Calculated properties

- Sr<sub>2</sub>NiCuP<sub>2</sub> (#187): DFT (r2SCAN) energy above the ground-state hull 30 meV atom⁻¹, cohesive energy of the solid 4.10 eV per atom, density of states at the Fermi level 0.30 per eV per atom, unenhanced Sommerfeld coefficient γ 4.26 mJ/(mol K²), mass per unit volume 4.91 g/cm^3
- Ti<sub>4</sub>InAlC<sub>2</sub> (#187): DFT (r2SCAN) energy above the ground-state hull 4 meV atom⁻¹, cohesive energy of the solid 5.78 eV per atom, density of states at the Fermi level 0.30 per eV per atom, unenhanced Sommerfeld coefficient γ 5.60 mJ/(mol K²), mass per unit volume 5.14 g/cm^3
- Ho2Ti2O7 (Fd-3m): DFT (r2SCAN) constant-volume heat capacity (Cv, 50 K) 44 J/(mol K), constant-volume heat capacity (Cv, 100 K) 94 J/(mol K), constant-volume heat capacity (Cv, 200 K) 172 J/(mol K), constant-volume heat capacity (Cv, 298 K) 213 J/(mol K), constant-volume heat capacity (Cv, 600 K) 255 J/(mol K), constant-volume heat capacity (Cv, 1000 K) 267 J/(mol K)
- Ge<sub>40</sub>In<sub>14</sub>Se<sub>46</sub> glass: r2SCAN+rVV10 (remark: a learned potential made the glass) vibrational entropy at 300 K 4.91 k_B per atom, E<sub>ZPE</sub> 25.4 meV atom⁻¹
- NbMnNi (#74): DFT (r2SCAN) energy above the ground-state hull 52 meV atom⁻¹, cohesive energy of the solid 4.91 eV per atom, density of states at the Fermi level 1.17 per eV per atom, unenhanced Sommerfeld coefficient γ 8.31 mJ/(mol K²), mass per unit volume 8.36 g/cm^3
- TiZn<sub>3</sub>Ga<sub>3</sub> (#166): DFT (r2SCAN) energy above the ground-state hull 19 meV atom⁻¹, cohesive energy of the solid 2.73 eV per atom, density of states at the Fermi level 0.30 per eV per atom, unenhanced Sommerfeld coefficient γ 4.90 mJ/(mol K²), mass per unit volume 6.53 g/cm^3
- Ta2Cr2AlC3 (P63/mmc), +1% biaxial strain in the (0001) plane, other dimensions held: PBEsol+DMFT linear specific heat coefficient γ 20.720 mJ/(mol K²)
- La<sub>4</sub>RuPt<sub>2</sub> (#55): DFT (r2SCAN) energy above the ground-state hull 27 meV atom⁻¹, cohesive energy of the solid 5.61 eV per atom, density of states at the Fermi level 0.60 per eV per atom, unenhanced Sommerfeld coefficient γ 9.87 mJ/(mol K²), mass per unit volume 8.69 g/cm^3, formation energy E<sub>f</sub> calculated with spin–orbit coupling (SOC) -0.808 eV per atom
- Sc2ZnAs (Amm2): DFT (r2SCAN) energy above the ground-state hull 102 meV atom⁻¹, cohesive energy of the solid 4.00 eV per atom, density of states at the Fermi level 0.60 per eV per atom, unenhanced Sommerfeld coefficient γ 5.68 mJ/(mol K²), mass per unit volume 5.04 g/cm^3
- MnCo<sub>4</sub>Al<sub>5</sub> (#123): DFT (r2SCAN) energy above the ground-state hull 10 meV atom⁻¹, cohesive energy of the solid 4.49 eV per atom, density of states at the Fermi level 0.30 per eV per atom, unenhanced Sommerfeld coefficient γ 7.1 mJ/(mol K²), mass per unit volume 6.02 g/cm^3
- La<sub>2</sub>Mg<sub>3</sub>Ni<sub>2</sub>Zn (#8): DFT (r2SCAN) energy above the ground-state hull 6 meV atom⁻¹, cohesive energy of the solid 3.22 eV per atom, density of states at the Fermi level 0.56 per eV per atom, unenhanced Sommerfeld coefficient γ 10.56 mJ/(mol K²), mass per unit volume 5.23 g/cm^3
- Y<sub>6</sub>Mg<sub>5</sub>Bi (#71): DFT (r2SCAN) energy above the ground-state hull 36 meV atom⁻¹, cohesive energy of the solid 3.21 eV per atom, density of states at the Fermi level 0.69 per eV per atom, unenhanced Sommerfeld coefficient γ 19.6 mJ/(mol K²), mass per unit volume 4.35 g/cm^3, formation energy E<sub>f</sub> calculated with spin–orbit coupling (SOC) -0.238 eV per atom
- YWB<sub>4</sub> (#55): DFT (r2SCAN) constant-volume heat capacity (Cv, 50 K) 9.0 J/(mol K), constant-volume heat capacity (Cv, 100 K) 31.8 J/(mol K), constant-volume heat capacity (Cv, 200 K) 69.6 J/(mol K), constant-volume heat capacity (Cv, 298 K) 97.8 J/(mol K), constant-volume heat capacity (Cv, 600 K) 132.0 J/(mol K), constant-volume heat capacity (Cv, 1000 K) 142.8 J/(mol K)
- Hf<sub>2</sub>ZrAs<sub>2</sub> (#127): DFT (r2SCAN) energy above the ground-state hull 74 meV atom⁻¹, cohesive energy of the solid 5.84 eV per atom, density of states at the Fermi level 0.45 per eV per atom, unenhanced Sommerfeld coefficient γ 5.35 mJ/(mol K²), mass per unit volume 10.48 g/cm^3, formation energy E<sub>f</sub> calculated with spin–orbit coupling (SOC) -1.008 eV per atom
- 3R-LaCuO<sub>2</sub>: DFT (r2SCAN) equilibrium volume at 300 K 18.20 A^3/atom, density ρ at T = 300 K 5.35 g/cm^3, bulk modulus K<sub>0</sub> in the static approximation 107 GPa, incompressibility at 0 K 105 GPa, incompressibility at 300 K 105 GPa, isobaric heat capacity at 300 K 84.4 J/(mol K) [lab value: volume = 18.10 Å³/atom (diffraction), bulk modulus = 154 GPa (delafossite, powder, 298 K, 3rd-order Birch-Murnaghan fit, high-pressure XRD)]
- Sr<sub>5</sub>Pd<sub>2</sub>Zn<sub>5</sub> (#12): DFT (r2SCAN) energy above the ground-state hull 39 meV atom⁻¹, cohesive energy of the solid 2.40 eV per atom, density of states at the Fermi level 0.56 per eV per atom, unenhanced Sommerfeld coefficient γ 15.8 mJ/(mol K²), mass per unit volume 4.92 g/cm^3